| Crystal | Symmetry | expt. | Theory | Remark | Result |
|---|---|---|---|---|---|
| β-SnSe | Cmcm | SnSe (Pnma): band gap = 0.85 eV (300 K, infrared absorption edge) | HSE06 with spin-orbit coupling | - | computed band gap 0.5 eV |
| Co3Sb on amorphous HfO2 | - | - | r²SCAN | a learned potential made the glass; this method failed a lab check: effective work function on HfO₂ | effective work function 4.643 eV |